First-principles data

We ran r2SCAN on K2BrClF8 (Immm) and found that its CBM effective mass is 5.80 m_0.
We ran r2SCAN+U on SrGdCoO4 (I4mm) and found that its CBM effective mass is 1.10 m_0.
When a boron-for-beryllium substitution paired with an oxygen vacancy in bromellite (beryllium oxide) is calculated with PBE0 (remark: B_Be–v_O(-3) can rearrange into a lower defect; B_Be–v_O can rearrange into a lower defect), the charge-state transition level (-1/-3) referenced to the VBM is 8.35 eV.
We ran r2SCAN on the (001) surface of Ca5Ga3 (I4/mcm) (ending in Ga over 2 Ca) and found that its work function Φ is 3.75 eV.
When In-Zn-O glass (cation ratio In:Zn = 67:33) is calculated with r2SCAN+rVV10 (remark: a learned potential made the glass), the high-frequency dielectric constant ε∞ is 4.52 and the static dielectric constant ε0 is 14.5.
We ran r2SCAN on V8Ga2Al (C2/m) and found that its elastic stiffness constant C46 is 28.6 GPa.
When Si3Ge(112) (P-4m2) [diamond structure (110)] covered by Zr3Te(110) (I-4) is calculated with r2SCAN+rVV10, the shortest interfacial contact distance is 2.62 angstrom and the interfacial dipole energy is -1.24 eV.
When P substituting for Se in Cd3Se2Te (Imm2) (1 in 10) is calculated with r2SCAN, the cell length a is 4.403 angstrom, the cell parameter along the b axis is 13.28 angstrom, the lattice parameter c is 6.275 angstrom, the mean distance between the dopant and its 4 nearest neighbours is 2.502 angstrom and the relative change in volume per atom is -0.939 %.
We ran r2SCAN on Ba3SrBr4I4 (I4mm) and found that its formation enthalpy is -2.43 eV atom⁻¹.
When CsTlSiTe3 (C2/m) is calculated with r2SCAN+rVV10, the calculated minimum direct band gap with spin-orbit coupling is 1.31 eV.
When V8Al4CN3 (P-3m1) is calculated with r2SCAN, the log-log slope of magnetic moment versus volume is 8.65 and the modulus of hydrostatic compression is 175 GPa.
We ran vdW-DF2 on brownmillerite-type Sr2Co2O5 (Ima2) and found that its Co spin moment is 2.44 μB and its O spin moment is 0.34 μB. Experimentally, it has an ordered moment of 3.12 μB (for Co, give or take 0.13, the larger of two, on the octahedral site, at 10 K, by neutron diffraction, on a powder).
When Ti3BO (Pmn2_1) (non-spin-polarized) is calculated with r2SCAN, the crystal density is 4.93 g/cm3, the crystal binding energy relative to isolated atoms is 6.17 eV atom⁻¹ and the electronic DOS g(EF) is 0.366 per eV per atom.
When SrLaCdIn (F-43m) is calculated with PET-MAD-S 1.6 (machine-learned potential), the polycrystalline P-wave velocity is 3.433 km s⁻¹, the shear sound speed (polycrystalline) is 1.939 km s⁻¹ and the elastic Debye temperature θD is 204.1 K.
When ZrPt4In (Cmcm) is calculated with r2SCAN, the size of the In NMR quadrupolar coupling CQ is 318 MHz and the highest zero-field quadrupole resonance frequency of the In nuclei is 52.9 MHz.
We ran r2SCAN on Ba2GaSbO6 (Fm-3m) and found that its lattice vibrational free energy at 50 K is 56 meV/atom, its lattice vibrational free energy at 100 K is 54 meV/atom, its lattice vibrational free energy at 200 K is 44 meV/atom, its lattice vibrational free energy at 298 K is 25 meV/atom, its lattice vibrational free energy at 600 K is -72 meV/atom and its lattice vibrational free energy at 1000 K is -256 meV/atom.
When Tl3Ce3HfS8 (R-3m) is calculated with r2SCAN+rVV10, the shortest Hf–S bond length is 2.58 angstrom, the shortest Ce–S bond length is 2.82 angstrom and the shortest Tl–S bond length is 3.20 angstrom.
When a neutral platinum vacancy in Pt2Pd5 (C2/m) (cell size N_atoms = 28) is calculated with N12, the density of states within about 0.4 eV of the Fermi energy is 1.700 states/eV per atom.
We ran HSE06 on Hg2ZnCd3Se6 (P1) and found that its formation enthalpy is -0.63 eV atom⁻¹.
We ran r2SCAN+rVV10 on amorphous As36S33Se31 (remark: a learned potential made the glass) and found that its volumetric mass density is 3.72 g/cm3.
When MgNbCu4 (F-43m) is calculated with SevenNet-l3i5 (machine-learned potential), the lowest q = 0 optical phonon frequency ν_opt (minus sign if imaginary) is 75.34 cm^-1.
When NaCa2ReN4 (Pmn2_1) is calculated with r2SCAN, the cell volume per atom is 16.3 Å3/atom.
We ran r2SCAN on SrCuAlSe3 (P2_1/m) and found that its Cu 3d PDOS per atom integrated over occupied states is 9.8, its occupied Cu 3d band centre relative to the VBM is -2.35 eV, its Al 3p PDOS per atom integrated over occupied states is 1.7, its Se 4p PDOS per atom integrated over occupied states is 4.9 and its occupied Se 4p band centre relative to the VBM is -3.43 eV.
We ran r2SCAN on Sr3YScAs4 (P21/m) and found that its formation enthalpy is -1.47 eV atom⁻¹.